First-principles data

Compound & Space group & Case & Functional & Remark & Result & lab value \\
\hline
rhombohedral Ni3Se2 & R32 & - & DFT (r2SCAN) & - & cell volume per atom 14.9 A^3/atom & volume 15.22 Å³/atom (diffraction) \\
orthorhombic Ag$_{2}$S$_{2}$SnTe & Cmc2$_{1}$, #36 & - & hybrid DFT (HSE06) & - & ΔH$_{f}$ -0.27 eV/atom & - \\
Gd3GaO6 & Cmc21 & - & DFT (r2SCAN) & - & crystallographic density D$_{x}$ 7.64 g cm⁻³; energy relative to competing phases -8 meV/atom; cohesive energy of the solid 6.53 eV/atom & - \\
amorphous Al2O3 & - & Cd on Al's site & hybrid DFT (HSE06) & this method missed its lab check; a learned potential made the glass & trap level σ over sites (vertical transition 0 → -1, energies from E$_{v}$) 0.38 eV & - \\
trigonal BaCaPt$_{2}$As$_{2}$ (barium calcium platinum arsenide) & P$\bar{3}$m1, #164 & - & DFT (r2SCAN) & - & λ$_{dip}$ (reflectance) 510 nm; R$_{min}$ at the reflectivity dip 30 % & - \\
SrLaGaO4 & P212121 & - & r2SCAN+U, at the ground state's structure & - & Ce(III) 5d level depth below E$_{C}$ (est.) -0.15 eV & - \\
monoclinic Ag$_{3}$F$_{7}$Si & Cm, #8 & - & DFT (r2SCAN) & - & C$_{44}$ 20.1 GPa; C$_{55}$ 12.7 GPa; C$_{66}$ 12.8 GPa; C$_{15}$ 0.4 GPa; C$_{25}$ -8.5 GPa; C$_{35}$ 3.1 GPa & - \\
interface of In$_{0.25}$Al$_{0.125}$Ga$_{0.625}$N with Ga$_{0.75}$In$_{0.25}$N, (0001) orientation, at the in-plane lattice constant of GaN & - & - & HSE06 + SOC & - & conduction band offset (Ga0.75In0.25N relative to In0.25Al0.125Ga0.625N) -0.140 eV; calculated band gap of In$_{0.25}$Al$_{0.125}$Ga$_{0.625}$N 2.449 eV; calculated band gap of Ga0.75In0.25N 2.295 eV & - \\